* AlBiS2 [P2/c]: PET-OMat-S (machine-learned potential) lowest optical phonon at the zone centre (negative if imaginary) 29.34 cm⁻¹
* Zn2Sr2AsP2 [C2/m, No. 12]: r2SCAN electrons per atom (filled shells, P 3p) 4.8, band centre from the valence band top (filled shells, P 3p) -2.99 eV
* CeCaLi6O6 [P-31c, No. 163]: r2SCAN mean Bader basin volume (Li) 3.1 Å³, mean Bader basin volume (Ca) 11.4 Å³, mean Bader basin volume (Ce) 15.8 Å³, mean Bader basin volume (O) 18.2 Å³
* LaSbO4 [C2/c, No. 15], at 600 K: r2SCAN cubic forces at classical thermal displacements percent of harmonic 20, four phonon percent of heat carrying phonons scattering 7, tunnelling percent of conductivity 13
* B3 MgTe(210) surface, outermost layer half a layer of Mg, subsurface Te, from the bulk band edges: r²SCAN+rVV10 surface ionization energy 7.0 eV
* Ti4C2AsP [P-6m2]: PET-OMAD-S (machine-learned potential) lowest optical phonon at the zone centre (negative if imaginary) 141.6 cm⁻¹
* IrZr2(211) surface [I4/mcm, No. 140]: r2SCAN surface energy 1.9 J/m2
* YLi5S4 [Immm, No. 71]: r2SCAN distance to the next valence band 0.30 eV
* P4/mmm MnAl(201) on P63/mmc Pr(0001): r²SCAN+rVV10 work of separation 2.32 J/m², shortest distance across 2.68 Å, contact potential 0.91 eV
* NbTlSe2 [P-6m2, No. 187]: r2SCAN volume 25 Å³/atom
* Ga3ZnON3(1-10) surface [P1, No. 1]: r2SCAN surface energy 1.4 J/m2
* bulk 2H-WS2, Ge_i diffusion, charge state +2: r2SCAN (remark: r2SCAN's barrier changed by -0.18 eV from the smaller supercell to the larger, so it may not be converged in the cell's size) migration barrier (within the (0 0 1) plane) 1.30 eV
* Cu4PtAl3 [P2/m, No. 10]: r2SCAN volume 13 Å³/atom
* Cr2CuO6 [P-1, No. 2]: r²SCAN+U energy above hull 75 meV/atom, density 3.99 g/cm³
* ZnLi4Br6 [Cc, No. 9]: r²SCAN+rVV10 energy above hull 43 meV/atom, cohesive energy 3.05 eV/atom, density 3.37 g/cm³
* MoW2Te6 [P-6m2, No. 187]: r2SCAN refractive indices for light polarised (across c) 4.167, refractive indices for light polarised (along c) 2.608
* RuCaO3 [Cmcm, No. 63]: r2SCAN mean spins with what they induce (Ru) 1.77 μB
* film of Si(111) on CaIr2P2(0001): r²SCAN+rVV10 with HSE06 band edges valence offset (film less substrate) -0.364 eV
* CsSnI3 [Pnma]: r²SCAN+rVV10 electron density of states mass 0.59 m_e, effective density of conduction states at 300 K 1.1e+19 per cm³, distance to the next conduction band 0.01 eV, hole mass 0.11 m_e, hole density of states mass 0.10 m_e, effective density of valence states at 300 K 8.5e+17 per cm³
* MnTi2Hf(010) surface [Immm, No. 71], outermost layer MnTi2Hf, subsurface MnTi2Hf: r2SCAN surface energy 2.4 J/m2
* AuRhBa6 [P-31c, No. 163]: r2SCAN energy above hull 8 meV/atom, cohesive energy 2.97 eV/atom, density 4.61 g/cm³, formation energy with spin-orbit coupling -0.328 eV/atom
* GaAgRhIr [F-43m, No. 216]: MS2 density of states within about 0.2 eV of the Fermi level 0.946 states/eV per atom, mean Fermi velocity 3.816 10⁵ m/s
* Ag2CdSiSe2S2 [C2]: r2SCAN largest longitudinal e 0.32 C/m², largest longitudinal d 7.8 pC/N, largest shear d 15.4 pC/N, size of hydrostatic d 0.2 pC/N, largest longitudinal g 88.3 mV m/N, largest thickness coupling k2 1.4 %
* Zn2Pd5Fe [Pbam, No. 55]: r2SCAN mean Bader charge (Fe) 0.79 e, mean Bader charge (Pd) -0.36 e, mean Bader charge (Zn) 0.51 e
* Al6VHf [P4/mmm, No. 123]: r2SCAN electrons per atom (filled shells, Hf 5d) 3.6, band centre from the Fermi level (filled shells, Hf 5d) -2.19 eV, electrons per atom (filled shells, V 3d) 4.1, band centre from the Fermi level (filled shells, V 3d) -1.43 eV, electrons per atom (filled shells, Al 3p) 2.1, band centre from the Fermi level (filled shells, Al 3p) -3.75 eV
* a-Be2Pr2O5/GaN heterojunction: r2SCAN (remark: a learned potential made the glass) insulator density 5.393 g/cm³, insulator's optical permittivity 3.715
* YCaSr2Te4 [P2/m, No. 10]: r²SCAN+rVV10 mean Bader basin volume (Sr) 20.2 Å³, mean Bader basin volume (Ca) 14.7 Å³, mean Bader basin volume (Y) 17.6 Å³, mean Bader basin volume (Te) 48.1 Å³
* half-Heusler BiNiY: r2SCAN Frohlich mass (hole) 0.28 m_e, Frohlich mass (electron) 0.93 m_e
* W3TaSSe7 [P3m1, No. 156]: GFN1-xTB (tight binding) volume 18 Å³/atom
* NbBiBa2O6 [C2/m, No. 12]: r2SCAN energy above hull 22 meV/atom, cohesive energy 5.68 eV/atom, density 7.08 g/cm³, formation energy with spin-orbit coupling -2.644 eV/atom
* Pt4Fe [I4/m, No. 87]: PBEsol resistivity at 300 K (a) 34 μΩ cm, resistivity at 300 K (c) 36 μΩ cm; vs experiment: Pt4Fe (alloy, Fm-3m): resistivity 107 μΩ cm (295 K, dc four-probe)
* Al4Cu2Pd [I4/mmm, No. 139]: r2SCAN field gradient Vzz (Pd) -4.39 ×10²¹ V/m², field gradient's asymmetry (Pd) 0.00, quadrupole coupling size (Pd) 70.1 MHz, highest NQR line (Pd) 21.0 MHz, field gradient Vzz (Cu) -2.31 ×10²¹ V/m², field gradient's asymmetry (Cu) 0.13